DFT results

| Compound | Symmetry | Case | experiment | Theory | Remark | Result |
|---|---|---|---|---|---|---|
| Sr2SnO4 | P42/ncm | Gd substituting for Sr, 1 in 8 | undoped Sr2SnO4 (Cmce): optical gap 4.6 eV (roughly, at an unstated temperature, by optical absorption) | HSE | - | theoretical widest band gap in the vicinity of the Fermi level 3.720 eV; theoretical E_gap (HOMO-LUMO) 0.000 eV |
| CsTeF5 | Pnma | holes | - | r2SCAN with spin–orbit coupling | The holes are so heavy that they may hop rather than move in bands, which the calculation assumes | Seebeck coefficient S at T = 600 K and doping concentration 1e+18 cm⁻³ 825 uV/K; Seebeck coefficient S at T = 600 K and doping concentration 1e+19 cm⁻³ 626 uV/K; Seebeck coefficient S at T = 600 K and doping concentration 1e+20 cm⁻³ 428 uV/K; Seebeck coefficient S at T = 600 K and doping concentration 1e+21 cm⁻³ 229 uV/K |
| Ni₂PtSi | I4/mcm, no. 140 | - | - | r²SCAN | - | Ni–Si nearest-neighbor distance 2.30 Å; Pt–Si nearest-neighbor distance 2.53 Å |
| La₄MgMo₂O₁₂ | P1̄, no. 2 | - | - | r2SCAN+U | - | G 53.2 GPa; elastic modulus 137 GPa; negative ratio of transverse to axial strain 0.29; mass density 6.17 g/cm^3; bulk modulus B 105 GPa; universal anisotropy index A^U 0.44 |